Computed values

According to r²SCAN+rVV10, Cs2VSe2S [C2/m] has a hole effective mass along b of 2.1 m0 and a hole effective mass at 2 degrees from the crystallographic c direction of 34 m0.

At the r2SCAN level, TiPbO₃ [P2/c, No. 13] shows a valence-band hole effective mass at an angle of 10° to the reciprocal axis a* of 0.59 m0, a hole effective mass along b of 2.2 m0 and a hole effective mass at 10 degrees from the crystallographic c direction of 2.3 m0.

At the r2SCAN level, La2SiO4(CN2) [P-1] shows an effective mass of holes at 4° to the a-axis of 0.64 m0, a m_h* (6° from b*) of 3.5 m0 and a hole effective mass at 6° from the normal to the ab plane of 20 m0.

According to r²SCAN+U, MnZnBaF₆ [P312, No. 149] has a hole effective mass in the ab plane of 28 m0.

At the r²SCAN+rVV10 level, Sn₂Ba₃As₄ [P2₁/c, No. 14] shows an effective mass of holes at 17° to the a-axis of 0.91 m0, a hole effective mass along b of 1.3 m0 and a hole effective mass at 17° from the normal to the ab plane of 1.9 m0.

According to r²SCAN+rVV10, Cu₂P₈Se₃Br₂ [Pbcm, No. 57] has a c-axis hole effective mass of 1.2 m0, a hole effective mass along the a axis of 6.5 m0 and a hole effective mass along b of 7.1 m0.

At the r²SCAN+rVV10 level, TlAsTe₂ [R3m, No. 160] shows a hole effective mass in the ab plane of 0.52 m0 and a c-axis hole effective mass of 0.40 m0.

At the r²SCAN+rVV10 level, GeS [P2₁/m, No. 11] shows a hole effective mass along the a axis of 0.16 m0, a hole effective mass along b of 0.17 m0 and an out-of-plane hole effective mass (⊥ ab) of 0.59 m0. Experimentally, GeS (orthorhombic layered, Pnma) has a hole mass of 2.44 m_e (along c, 77 K, ARPES).

At the r2SCAN level, Sr₃B₂S₆ [C2/m, No. 12] shows a hole effective mass along the a axis of 0.41 m0 and a hole effective mass along b of 0.49 m0.

According to r²SCAN+U, W₂VCrO₈ [Cmmm, No. 65] has a hole effective mass along the a axis of 0.72 m0, a hole effective mass along b of 2.8 m0 and a c-axis hole effective mass of 3.2 m0.

At the r2SCAN level, Cu₃As₂O₈ [P1̄, No. 2] shows an effective mass of holes at 8° to the a-axis of 2.1 m0, an effective mass of holes at 14° to the b-axis of 9.5 m0 and a hole effective mass at 4° from the normal to the ab plane of 46 m0.

According to r2SCAN, Ba2Cu2TeSF2 [P4mm] has a hole effective mass in the ab plane of 0.60 m0.